Simulation summary

## V2TiSrO8 (C2/m), valence-band holes
r²SCAN + SOC results
Seebeck coefficient (1e+18 cm⁻³ doping, 300 K): 636 μV/K
Seebeck coefficient (1e+19 cm⁻³ doping, 300 K): 438 μV/K
Seebeck coefficient (1e+20 cm⁻³ doping, 300 K): 244 μV/K
Seebeck coefficient (1e+21 cm⁻³ doping, 300 K): 83 μV/K

## Mg5P3I (Pmma)
r2SCAN meta-GGA results
ΔEf: -0.8 eV per atom

## Al2PbTe4 (P4/nbm)
r²SCAN+rVV10 results
volume: 32 Å^3/atom

## VLiCs2S4 (Fddd)
r²SCAN+rVV10 results
√⟨u_a²⟩ of V at 298 K: 0.108 Å
rms displacement of V along the b axis at 298 K: 0.136 Å
u_rms of V along c at 298 K: 0.140 Å
√⟨u_a²⟩ of S at 298 K: 0.135 Å
rms displacement of S along the b axis at 298 K: 0.168 Å
u_rms of S along c at 298 K: 0.167 Å

## beta-TeO3, electrons as charge carriers
HSE06 + SOC results
Seebeck coefficient (1e+18 cm⁻³ doping, 300 K): -410 μV/K
Seebeck coefficient (1e+19 cm⁻³ doping, 300 K): -219 μV/K
Seebeck coefficient (1e+20 cm⁻³ doping, 300 K): -73 μV/K

## ZnRuSbO6 (P42nm)
r2SCAN meta-GGA results
magnitude of e²qQ/h at the Ru site: 26.7 MHz
max. NQR freq. (Ru): 7.84 MHz
electric field gradient Vzz at Sb: -3.46 ×10²¹ V/m²
asymmetry parameter of the electric field gradient at Sb: 0.08
magnitude of e²qQ/h at the Sb site: 45.5 MHz
max. NQR freq. (Sb): 13.6 MHz

## YbRbO2 (R-3m)
HSE06 hybrid DFT results
volume: 16 Å^3/atom
measured: volume = 16.15 Å³/atom (diffraction)

## MgTe (Cmcm)
HSE06 hybrid DFT results
calculated direct gap Eg^dir: 3.30 eV
calculated band-gap energy (incl. SOC): 3.06 eV
calculated lowest direct energy gap with spin–orbit effects: 3.12 eV
measured: MgTe (F-43m): band gap = 3.5 eV (quoted in the Experimental column of Table 1); MgTe (phase not stated): band gap = 3.49 eV

## Na2LiN3H6 (P4_2/m), V_H center, 8k position, fractional coordinates 0.24, 0.31, 0.43
r²SCAN with HSE06 band edges results
emission FWHM at 300 K for hole capture in charge state -1: 0.71 eV

## RhScSb (Pnma), 121Sb Mössbauer spectroscopy
r2SCAN meta-GGA results
antimony isomer shift referenced to InSb: 2.56 mm/s
nuclear quadrupole coupling constant of antimony: -3.58 mm/s
electric field gradient Vzz at Sb: 8.16 ×10²¹ V/m²
asymmetry parameter of the electric field gradient at Sb: 0.27

## In2GeSe4 (C2/m)
r²SCAN + SOC results
remark: The undoped crystal's own electrons and holes change the coefficient by 10 μV/K or more up to 10¹⁹ per cm³ at 600 K and up to 10²⁰ at 900 K, and the second set's often at heavier doping and lower temperature too. Those values, of which some even have their sign reversed, hang on the gap, and on giving electrons and holes the same relaxation time. r2SCAN usually makes a gap too narrow. HSE06 gives these bands a gap of 0.56 eV
electrical conductivity per relaxation time σ/τ of the undoped material in its most conductive direction at 300 K: 0.020 ×10¹⁸ per Ω m s
electrical conductivity per relaxation time σ/τ of the undoped material in its most conductive direction at 600 K: 0.87 ×10¹⁸ per Ω m s
electrical conductivity per relaxation time σ/τ of the undoped material in its most conductive direction at 900 K: 3.8 ×10¹⁸ per Ω m s
undoped σ/τ along the second-best conducting axis at 300 K: 0.013 ×10¹⁸ per Ω m s
undoped σ/τ along the second-best conducting axis at 600 K: 0.65 ×10¹⁸ per Ω m s
undoped σ/τ along the second-best conducting axis at 900 K: 3.2 ×10¹⁸ per Ω m s

## Pt3PdRh2 (P4/mmm)
r2SCAN meta-GGA results
unscreened Drude plasma energy: 6.47 eV
minimum principal-axis bare plasma energy ħω_p,min: 5.82 eV
localized surface plasmon resonance quality factor −ε1/ε2 at 633 nm: 1.1
total solar absorptance of an opaque surface: 18 %
daylight transmittance of a 10 nm film: 15 %
spectral extent of optical hyperbolicity: 0.00 eV

## GaPd6Nb (P4/mmm)
r2SCAN meta-GGA results
Bader partial charge averaged over Nb sites: 1.55 e
Bader partial charge averaged over Pd sites: -0.36 e
Bader partial charge averaged over Ga sites: 0.63 e

## film of Al3Sc(111) on LaOBr(001) (matlockite structure)
r²SCAN+rVV10 with HSE06 band edges results
Ec − EF at the interface: 1.42 eV

## Cs2RbOCl (P4/mbm)
HSE06 hybrid DFT results
density ρ: 3.748 g/cm³
⟨dNN⟩: 2.991 Å
cell parameter a: 7.957 Å
c-axis length: 5.637 Å
average nearest-neighbor distance at the 2-coordinate Cs site: 2.903 Å

## Bi2RhTi6 (P-62m)
r2SCAN meta-GGA results
remark: With all its spins parallel, the crystal lies 20 meV per spin above this order in r2SCAN, which is far less than in the model. So its spins don't follow the model, and none of these values can be relied on
asymptotic Curie temperature: -371 K